The (100) surface plane of Sc-Zn compound ScZn12 (space group #139) (top layer half a plane of Zn, then ScZn4) was studied in DFT (r2SCAN), where its vacuum work function equals 4.38 eV.

Within r²SCAN's bands fitted to HSE06's (with spin-orbit coupling), NaInS2 (space group R-3m) is found to have a HSE06+SOC band gap of the bands used of 2.81 eV.

Within DFT (r2SCAN), cubic CaF2 is found to have a volume per atom of 13.4 Å³/atom. Measurements on it find a volume of 13.50 Å³/atom (100 K, diffraction).

the titanium nickel gallium antimonide Ti2Ni2GaSb (space group #122) was studied in DFT (r2SCAN), where its Vzz at the Ti nucleus equals 1.22 ×10²¹ V/m², its ηQ(Ti) equals 0.89, its abs(CQ) for Ti equals 7.28 MHz, its highest Ti NQR frequency equals 1.43 MHz, its Vzz at the Ni nucleus equals 2.87 ×10²¹ V/m² and its ηQ(Ni) equals 0.94.

Within r²SCAN+rVV10, La6Bi2As3Te (space group #12) (remark: metallic, and in good metals electrons carry most of the heat) is found to have a ratio of bulk modulus to shear modulus of 1.71, a vl of 4.06 km s⁻¹, a shear sound velocity of 2.33 km s⁻¹, an average sound velocity of 2.59 km s⁻¹, a Debye temperature (ΘD) of 242 K and a minimal lattice thermal conductivity (k_min) of 0.48 W/(m·K).

Within r²SCAN+rVV10, the (0001) surface plane of strontium magnesium antimonide SrMg2Sb2 (space group #164) (top layer Mg, then Sb, from the bulk band edges) is found to have a surface electron affinity of 2.73 eV.

Within HSE06 + spin-orbit coupling, BiSiTe3 (space group #162) is found to have an intrinsic a-axis conductivity normalised by the relaxation time τ at 300 K of 0.0012 ×10¹⁸ per Ω m s, an intrinsic a-axis conductivity normalised by the relaxation time τ at 600 K of 0.10 ×10¹⁸ per Ω m s, an intrinsic a-axis conductivity normalised by the relaxation time τ at 900 K of 0.58 ×10¹⁸ per Ω m s, an undoped electrical conductivity over relaxation time along the c axis at 300 K of 0.00048 ×10¹⁸ per Ω m s, an undoped electrical conductivity over relaxation time along the c axis at 600 K of 0.038 ×10¹⁸ per Ω m s and an undoped electrical conductivity over relaxation time along the c axis at 900 K of 0.23 ×10¹⁸ per Ω m s.

Within r²SCAN+rVV10, Ba4Sb2SiS11 (space group #36) is found to have a Vzz at the Si nucleus of -0.91 ×10²¹ V/m² and a ηQ(Si) of 0.54.

Within r²SCAN and r²SCAN+rVV10, BaLaAuTeSe2 (space group #63) is found to have an optical permittivity ε_opt of 7.22, a lattice contribution to the permittivity ε_latt of 8.73, a refractive index (RI) of 2.69, a double refraction of 0.255, a reflectivity below the band gap of 0.209 and an electronic contribution to the polarizability of 29.8 Å³ per formula unit.

Within r²SCAN+rVV10 and r²SCAN, AlOCl (space group #59) is found to have a Froehlich coupling parameter of the electron polaron of 1.51, an electron polaron stabilization energy of 116 meV, a polaron mass for electrons of 0.52 m_e, an αh of 3.94 and a polaronic binding energy of a hole of 312 meV.

Within r²SCAN with HSE06 band edges, Ho/InAlP2(001) (remark: this method failed a lab check: a barrier's change between two contacts on one III–V crystal; this method failed a lab check: a barrier's change between two nitrides or other such compounds on Si or Ge; 4f levels left out) is found to have an n-type Schottky barrier of 0.49 eV and a p-type Schottky barrier of 1.74 eV.

Within HSE06 + spin-orbit coupling, In0.9375Ga0.0625P0.4375Sb0.5625/InSb on InP0.3125Sb0.6875(001) is found to have a conduction band offset (InSb relative to In0.9375Ga0.0625P0.4375Sb0.5625) of 0.219 eV, a valence band offset (In0.9375Ga0.0625P0.4375Sb0.5625 relative to InSb) of -0.345 eV, a computed Eg(In0.9375Ga0.0625P0.4375Sb0.5625) of 0.242 eV and a computed Eg(InSb) of 0.116 eV.

Within DFT (r2SCAN), the Y-Pd-Zn-Ga compound Y2PdZn4Ga3 (space group #115) is found to have a ρλ product along the least favorable axis of 15.4 ×10⁻¹⁶ Ω m².

the Cu-Zn compound CuZn (space group #62) was studied in DFT (r2SCAN), where its CIELAB lightness equals 91, its a* coordinate in CIELAB color space equals -2, its CIELAB yellow-blue coordinate b* equals 31 and its colour coordinate C* (CIELAB) equals 31.

the Y-Fe-Ru compound YFeRu (space group #74) was studied in DFT (r2SCAN), where its E_form equals -0.21 eV per atom.

Within DFT (r2SCAN), the platinum rhodium fluoride PtRhF6 (space group #5) is found to have an atomisation energy per atom including spin-orbit effects of 3.51 eV per atom.

Within vdW-DF2, Co4Ni4AsP3 (space group #107) is found to have a volume per atom of 12.7 Å³/atom.

Within r²SCAN+rVV10, SbNS (space group #14) is found to have a shortest N–N distance of 1.09 angstrom and a distance between the nearest antimony and sulfur atoms of 2.43 angstrom.

Within r²SCAN+rVV10, Fm-3m RbCl(110)/C2/c SrAl4O7(001) is found to have a work per unit area to separate the interface into two free surfaces of 0.846 J m-2, a smallest cross-interface atomic separation of 2.29 angstrom and an interfacial dipole energy of -1.50 eV.

Within DFT (r2SCAN), the titanium aluminum germanide TiAl2Ge (space group #139) is found to have a B0 of 119 GPa.

Within DFT (r2SCAN), the Pt-Sn compound Pt3Sn2 (space group #63) is found to have a rigidity modulus of 42 GPa and a Young's modulus of 115 GPa.

Within DFT (r2SCAN), the lithium manganese hafnium sulfide Li2MnHfS4 (space group #10) is found to have an E_form of -1.55 eV per atom.

the barium palladium tantalum oxide Ba2PdTaO6 (space group #225) was studied in DFT (r2SCAN), where its Drude plasma energy ħΩ_p equals 2.66 eV, its Fermi-surface rms average of vF equals 5.49 ×10⁵ m/s and its resistivity–mean free path product (ρλ) equals 38.4 ×10⁻¹⁶ Ω m².

Within DFT (r2SCAN), Fe6Ga2Al (space group C2/m) is found to have a Vzz at the Ga nucleus of -2.20 ×10²¹ V/m², a ηQ(Ga) of 0.22, an abs(CQ) for Ga of 9.08 MHz, a highest Ga NQR frequency of 4.58 MHz, a Vzz at the Al nucleus of -2.05 ×10²¹ V/m² and a ηQ(Al) of 0.23.

B2 FeSi was studied in DFT (PBEsol), where its Debye temperature (elastic) equals 653.7 K. Measurements on FeSi (ε, P213) find a Debye temperature of 494 K (powder, 300 to 850 K, from temperature dependence of Mössbauer absorption area, Mössbauer f-factor).

Within hybrid DFT (HSE06), Mg2VTaN4 (space group P2/m) is found to have a net magnetization of 0.25 μB per atom.

Within HSE06 + spin-orbit coupling, holes in spinel CdSc2S4 is found to have a thermoelectric power at 600 K and a carrier density of 1e+18 cm⁻³ of 664 μV K⁻¹, a thermoelectric power at 600 K and a carrier density of 1e+19 cm⁻³ of 467 μV K⁻¹, a thermoelectric power at 600 K and a carrier density of 1e+20 cm⁻³ of 275 μV K⁻¹ and a thermoelectric power at 600 K and a carrier density of 1e+21 cm⁻³ of 113 μV K⁻¹.

Within r²SCAN+rVV10, Ba3Se4I2 (space group #15) is found to have a rigidity modulus of 12.8 GPa, a Young's modulus of 33.6 GPa, a Poisson coefficient of 0.32, a D_calc of 5.05 g/cc, a bulk modulus B of 30.3 GPa and a universal anisotropy index A^U of 0.30.

Within DFT (r2SCAN), the Hf-Zr-Mo compound HfZr3Mo8 (space group #160) is found to have an E_form of -0.14 eV per atom.

Within DFT (r2SCAN), MgWPd6 (space group P4/mmm) is found to have a B0 of 190 GPa.

Within DFT (r2SCAN), RuAsSe (space group #4) is found to have an elastic modulus c46 of -23.5 GPa.

Within DFT (r2SCAN), Ba2BiGa11O20 (space group Cm) is found to have an energy above the hull (EAH) of 7 meV atom⁻¹, an E_coh per atom of 4.96 eV per atom, a D_calc of 5.82 g/cc and a SOC-corrected formation energy of -2.174 eV per atom.